First-principles data

formula; space group; case; measured; theory; mean atomic volume [Å3/atom]
Ba6Se3TeS2; C2/m, no. 12; under biaxial strain of -1% in the (001) plane; -; r²SCAN; 36
Ba4InSb4; P42/nmc; -; -; r2SCAN+rVV10; 41
Nb6C5N; P-31m, no. 162; under biaxial strain of -1% in the (0001) plane; -; r²SCAN; 11
MnPt3O8; R-3m, no. 166; -; -; rev-vdW-DF2; 12
Ir2Co8CuNi; C2, no. 5; -; -; PET-OMat-S (machine-learned potential); 12
V15Ru; Pm-3m, no. 221; -; -; r²SCAN; 13
YScTi2Ge2; P4mm, no. 99; -; -; r²SCAN; 20
CaCl2; P42/mnm; -; CaCl2 (Pnnm): volume = 28.09 Å³/atom (diffraction); PBEsol; 28